First-principles data

- CuTi2Se4 (space group C2/m, No. 12): r2SCAN+rVV10 volume 19.2 Å³ per atom
- L12 trinickel silicide: r²SCAN volume 10.4 Å³ per atom
- farringtonite Mg3(PO4)2 (space group P21/c): r²SCAN volume 12.2 Å³ per atom [observed: volume = 10.99 Å³/atom (diffraction)]
- NaNCO (space group R3m, No. 160): LDA volume 12.9 Å³ per atom [observed: volume = 13.93 Å³/atom (diffraction)]
- Lu2CuPS2 (space group C2, No. 5): r²SCAN volume 20.3 Å³ per atom
- Mo3B2 (space group Cmmm, No. 65): GGA-PBEsol volume 11.2 Å³ per atom
- InAlO2 (space group Pbca, No. 61): r²SCAN volume 15.3 Å³ per atom
- calcium thiocyanate (space group Immm, No. 71): r2SCAN+rVV10 volume 18.5 Å³ per atom [observed: Ca(SCN)2 (C2/c): volume = 17.37 Å³/atom (diffraction)]
- Ni3Be2Sb2 (space group R-3m): r2SCAN+rVV10 volume 14.4 Å³ per atom
- frankdicksonite (barium fluoride), P = 8 GPa: PET-OMAD-S (machine-learned potential) volume 17.5 Å³ per atom [observed: BaF2 (Fm-3m) at ambient pressure: volume = 19.86 Å³/atom (diffraction)]
- CaZn2Sb2 (space group P-3m1, No. 164), +1% (0001) biaxial strain: r²SCAN volume 25.8 Å³ per atom [observed: unstrained CaZn2Sb2 (P-3m1): volume = 25.50 Å³/atom (diffraction)]
- barium hydride (space group Fm-3m, No. 225): LDA volume 19.7 Å³ per atom [observed: BaH2 (Pnma): volume = 18.54 Å³/atom (diffraction)]
- AgPb2InS4 (space group P2/m, No. 10): r²SCAN volume 23.0 Å³ per atom
- PbHgO2 (space group R-3m, No. 166): GGA-PBE volume 22.1 Å³ per atom
- LiV2Cl6 (space group Pnn2, No. 34): r²SCAN volume 20.8 Å³ per atom
- Zn2SeIBr (space group C222, No. 21): HSE06+D3 volume 27.9 Å³ per atom